Q: What does DFT (r2SCAN) give for ZnAl2Te4 in P-42m?
A: The formation energy is -0.57 eV atom⁻¹.

Task: estimate the r2SCAN+D3(BJ) result for Rb4Na2AsP in P-6m2, no. 187 (remark: doubtful: it includes the strain energy of another functional's geometry).
Answer: formation energy -0.43 eV atom⁻¹

Q: What does vdW-DF-C09 give for a freestanding sheet of ZrTaSnSe6 in Cm, no. 8 (1 monolayer) (remark: doubtful: it includes the strain energy of another functional's geometry)?
A: The formation energy is -0.74 eV atom⁻¹.

Q: What does r2SCAN+rVV10 give for SrLa2P in R3m, no. 160?
A: The formation energy is -0.86 eV atom⁻¹.

Task: estimate the DFT (r2SCAN) result for GeSiO4 in P3121, no. 152.
Answer: formation energy -2.36 eV atom⁻¹

Q: What does DFT (r2SCAN) give for Na5WO4N in Cmc21, no. 36?
A: The formation energy is -1.72 eV atom⁻¹.

Q: What does DFT (r2SCAN) give for Pt6Cu5B in Immm, no. 71?
A: The formation energy is -0.12 eV atom⁻¹.

Task: estimate the DFT (r2SCAN) result for ScGaAl in Pnma, no. 62.
Answer: formation energy -0.59 eV atom⁻¹

Task: estimate the r2SCAN+rVV10 result for Gd(SH)S in P21/c, no. 14.
Answer: formation energy -1.54 eV atom⁻¹

Task: estimate the DFT (PBEsol) result for IrRh2Pt in I4/mmm, no. 139.
Answer: formation energy -0.02 eV atom⁻¹

Task: estimate the vdW-DF-cx result for B2 ScAl in Pm-3m.
Answer: formation energy -0.47 eV atom⁻¹

Task: estimate the SevenNet-l3i5+D3(BJ) (machine-learned potential) result for YScN2 in C2/m, no. 12.
Answer: formation energy -1.94 eV atom⁻¹

Q: What does hybrid DFT (HSE06) give for CoNiCuGa2 in P3m1, no. 156?
A: The formation energy is 0.00 eV atom⁻¹.

Task: estimate the optB86b-vdW result for Ru2VSi in Fm-3m.
Answer: formation energy -0.54 eV atom⁻¹

Task: estimate the r2SCAN+rVV10 result for CaGa2Se4 in I422.
Answer: formation energy -1.14 eV atom⁻¹

Q: What does DFT (r2SCAN) give for La2PdPt4Si3 in P-4m2, no. 115?
A: The formation energy is -1.06 eV atom⁻¹.

Task: estimate the DFT (r2SCAN) result for TiIr2O6 in P21/c, no. 14.
Answer: formation energy -1.73 eV atom⁻¹

Q: What does AM05 give for YAu4CuGa2 in P4/mmm, no. 123 (remark: doubtful: it includes the strain energy of another functional's geometry)?
A: The formation energy is -0.36 eV atom⁻¹.

Task: estimate the DFT (r2SCAN) result for Ti5Fe7 in P-3m1, no. 164.
Answer: formation energy -0.17 eV atom⁻¹

Q: What does r2SCAN+rVV10 give for Tl3NpSn2S6 in C2/m, no. 12?
A: The formation energy is -0.81 eV atom⁻¹.

Q: What does hybrid DFT (HSE06) give for Sr2LaRuO6 in P-1, no. 2?
A: The formation energy is -2.49 eV atom⁻¹.

Q: What does DFT (r2SCAN) give for Ti7Mn4Co4Ga in P-43m, no. 215?
A: The formation energy is -0.26 eV atom⁻¹.

In experiments on SbTeI (C2/m), the formation enthalpy is -55.9 kJ/mol (at 298 K, by electromotive force measurements).
Q: What does r2SCAN+D4 give for antimony telluroiodide in Pnma, no. 62?
A: The formation energy is -0.26 eV atom⁻¹.

In experiments on CoBr2 (P-3m1), the formation enthalpy is -52.8 kcal/mol (298 K).
Q: What does r2SCAN+rVV10 give for CdI2-type cobalt dibromide?
A: The formation energy is -0.63 eV atom⁻¹.